DFT results

We ran DFT-PBEsol on Al3 P1 Sb2 (I-4m2) ([001], [100] shear strain component = +3.38%) and found that its lowest optical phonon at the zone centre (negative if imaginary) is 57.94 cm⁻¹, its mean lattice thermal conductivity at 300 K is 20.83 W/(m K), its lattice thermal conductivity across the c axis at 300 K is 23.72 W/(m K) and its mean lattice thermal conductivity at 300 K with a single isotope of each element is 21.12 W/(m K).

When Al1 Cu1 Ti1 (I4mm) is calculated with PET-OMat-S (machine-learned potential), the lowest optical phonon at the zone centre (negative if imaginary) is 182.7 cm⁻¹.

When KMgF3 (Pm-3m) at ambient pressure is measured, the thermal conductivity is 10 W/(m K) (295 K). We ran DFT-PBEsol on perovskite KMgF3 (under 6 GPa) and found that its lowest optical phonon at the zone centre (negative if imaginary) is 175.2 cm⁻¹, its mean lattice thermal conductivity at 300 K is 8.784 W/(m K) and its mean lattice thermal conductivity at 300 K with a single isotope of each element is 8.899 W/(m K).

When Lu (P63/mmc) (at 4 GPa) is calculated with DFT-PBE, the lowest optical phonon at the zone centre (negative if imaginary) is 75.36 cm⁻¹.

We ran DFT-PBEsol on C1 Ca1 N2 (R-3m) ((0001)-plane biaxial strain: -0.75%) and found that its lowest optical phonon at the zone centre (negative if imaginary) is 252.3 cm⁻¹.

We ran DFT (LDA) on zincblende CdTe (F-43m) (+3% biaxial (001) strain at constant perpendicular cell length) and found that its lowest optical phonon at the zone centre (negative if imaginary) is 132.6 cm⁻¹.

We ran DFT-PBEsol on B1 Ga1 In1 P3 (Imm2) and found that its lowest optical phonon at the zone centre (negative if imaginary) is 66.41 cm⁻¹, its mean lattice thermal conductivity at 300 K is 23.29 W/(m K) and its mean lattice thermal conductivity at 300 K with a single isotope of each element is 23.67 W/(m K).

We ran MACE-MPA-0 (machine-learned potential) on NiAgCu2 (P4/mmm) and found that its lowest optical phonon at the zone centre (negative if imaginary) is 116.3 cm⁻¹.

We ran DFT-PBEsol on Ba2 N1 (R-3m) and found that its lowest optical phonon at the zone centre (negative if imaginary) is 60.75 cm⁻¹.

We ran PET-OMAD-S (machine-learned potential) on Ga1 In1 P2 (R3m) (using the InGaAs2 cell parameters) and found that its lowest optical phonon at the zone centre (negative if imaginary) is 66.75 cm⁻¹.

When Na2Te (Fm-3m) is calculated with DFT (r2SCAN), the lowest optical phonon at the zone centre (negative if imaginary) is 141.5 cm⁻¹.

We ran DFT-PBEsol on WMoC (P3m1) and found that its lowest optical phonon at the zone centre (negative if imaginary) is 171.8 cm⁻¹, its resistivity from phonons at 300 K (in the basal plane) is 14.72 μΩ cm, its resistivity from phonons at 300 K (along c) is 8.659 μΩ cm, its electron-phonon coupling constant λ is 0.490 and its electrons' mean free path at 300 K is 6.676 nm.

We ran PET-OMAD-S (machine-learned potential) on C2 Nb1 Ta1 (P-4m2) and found that its lowest optical phonon at the zone centre (negative if imaginary) is 137.9 cm⁻¹.

When T2-MgAl2C2 (P-3m1) (at 2 GPa) is calculated with DFT-PBEsol, the lowest optical phonon at the zone centre (negative if imaginary) is 230.0 cm⁻¹, the mean lattice thermal conductivity at 300 K is 19.55 W/(m K), the lattice thermal conductivity across the c axis at 300 K is 21.53 W/(m K), the lattice thermal conductivity along the c axis at 300 K is 15.58 W/(m K) and the mean lattice thermal conductivity at 300 K with a single isotope of each element is 20.11 W/(m K).

We ran DFT-PBE on Au1 Cu1 In1 (F-43m) and found that its lowest optical phonon at the zone centre (negative if imaginary) is 122.5 cm⁻¹.

We ran DFT-PBEsol on Sc3InB (Pm-3m) (on the lattice of Sc3InN) and found that its lowest optical phonon at the zone centre (negative if imaginary) is 135.8 cm⁻¹, its electron-phonon coupling constant λ is 0.688 and its electrons' mean free path at 300 K is 2.176 nm.

We ran DFT-PBEsol on cubic perovskite CsCdCl3 (under 0.5 GPa) and found that its lowest optical phonon at the zone centre (negative if imaginary) is 46.51 cm⁻¹.

We ran GFN1-xTB (tight binding) on Mo1 Re1 S8 W2 (P3m1) (remark: doubtful: it relaxed to a cell whose proportions differ from the given one's by over 8%) and found that its lowest optical phonon at the zone centre (negative if imaginary) is 12.85 cm⁻¹.

We ran DFT-PBEsol on β-PbO2 (P42/mnm) and found that its lowest optical phonon at the zone centre (negative if imaginary) is 13.61 cm⁻¹.

When C1 Ta1 W1 (P3m1) is calculated with DFT-PBEsol, the lowest optical phonon at the zone centre (negative if imaginary) is 145.7 cm⁻¹, the resistivity from phonons at 300 K (in the basal plane) is 11.75 μΩ cm, the resistivity from phonons at 300 K (along c) is 9.013 μΩ cm, the electron-phonon coupling constant λ is 0.326 and the electrons' mean free path at 300 K is 10.69 nm.

When GaAlSb2 (P3m1) is calculated with DFT-PBEsol, the lowest optical phonon at the zone centre (negative if imaginary) is 40.68 cm⁻¹, the mean lattice thermal conductivity at 300 K is 25.32 W/(m K), the lattice thermal conductivity across the c axis at 300 K is 27.21 W/(m K), the lattice thermal conductivity along the c axis at 300 K is 21.54 W/(m K) and the mean lattice thermal conductivity at 300 K with a single isotope of each element is 25.80 W/(m K).

When Hf1 N4 Zr3 (P4/mmm) is calculated with PET-OMat-S (machine-learned potential), the lowest optical phonon at the zone centre (negative if imaginary) is 115.1 cm⁻¹.

We ran GFN1-xTB (tight binding) on hexagonal diamond Si (P63/mmc) ([1-100], [11-20] shear strain component = +0.75%) and found that its lowest optical phonon at the zone centre (negative if imaginary) is 90.31 cm⁻¹.

We ran DFT-PBEsol on K1 Li1 S1 (P4/nmm) and found that its lowest optical phonon at the zone centre (negative if imaginary) is 110.8 cm⁻¹, its mean lattice thermal conductivity at 300 K is 3.222 W/(m K), its lattice thermal conductivity across the c axis at 300 K is 3.726 W/(m K), its lattice thermal conductivity along the c axis at 300 K is 2.214 W/(m K) and its mean lattice thermal conductivity at 300 K with a single isotope of each element is 3.271 W/(m K).